Values from experiment

formula	unit-cell volume (experimental) [Å³]
RbNa2B6ClO10 (P212121, 80 atoms per cell, 296 K, diffraction)	1020
NiCr2O4 (Fd-3m, 56 atoms per cell)	578
GeP3 (SnP3 type, R-3m, 24 atoms per cell, high-pressure phase, hexagonal axes)	422
Na(NH4)2Rh(NO2)6 (K3Co(NO2)6 type, Fm-3, Z = 4)	1160
GdMn2Si2 (ThCr2Si2 type, I4/mmm, Z = 2, powder, X-ray diffraction)	164
Fe3O3(PO4) (grattarolaite, R3m, hexagonal axes, Z = 3)	379
ZrMo2O8 (Pmn21, Z = 2, diffraction)	393
UGe3 (AuCu3 type, Pm-3m, 4 atoms per cell)	74
LiFePO4 (olivine, Pnma, Z = 4, Pnma setting, X-ray powder diffraction)	292
BaHoFe2O5 (P4/mmm, 9 atoms per cell, diffraction)	116
Mg3Si2O5(OH)4 (lizardite 2H1, P63cm, Z = 2)	357
CsCu2Br3 (Cmcm, 24 atoms per cell, diffraction)	709
NaAu2 (Fd-3m, 24 atoms per cell, diffraction)	484
Co2MnSi (L2_1 Heusler, Fm-3m, 16 atoms per cell)	180
Co2CrAl (L2_1, Fm-3m, Z = 4, polycrystal, annealed 1100 K, 24 h)	188
Na2NiCrF7 (Imma, Z = 4, powder)	544
AlP (zincblende, F-43m, 8 atoms per cell, 298 K)	162
Ca4SiN4 (P21/c, Z = 4, 293 K, diffraction)	542
Rb2S (fluorite or antifluorite type, Fm-3m, 12 atoms per cell)	450
C9H9ClNO (P-1, 42 atoms per cell, 295 K, diffraction)	440
MnAl (CsCl type, Pm-3m, 2 atoms per cell)	26
CsGdZnSe3 (Cmcm, Z = 4, 153 K, diffraction)	723
H4CN2O (P-421m, 16 atoms per cell, 100 K, diffraction)	146
Sm2Ga9Ru5 (I4/mmm, Z = 2, 293 K, diffraction)	514
Na3B6IO10 (Pnma, Z = 4, 293 K, diffraction)	975
Na5LuW4O16 (I41/a, 104 atoms per cell, 300 K, diffraction)	1460
Ag4P2S7 (C2/c, Z = 4, diffraction)	1090
CuFe2O4 (spinel, Fd-3m, Z = 8, quenched)	586
CoGa2S4 (α, I-4, 14 atoms per cell)	287
LiSi2BO6 (P21, Z = 8, diffraction)	890
GaPO4 (C2221, 24 atoms per cell, diffraction)	333
U2N2Se (hexagonal La2O3 type, P-3m1, 5 atoms per cell)	89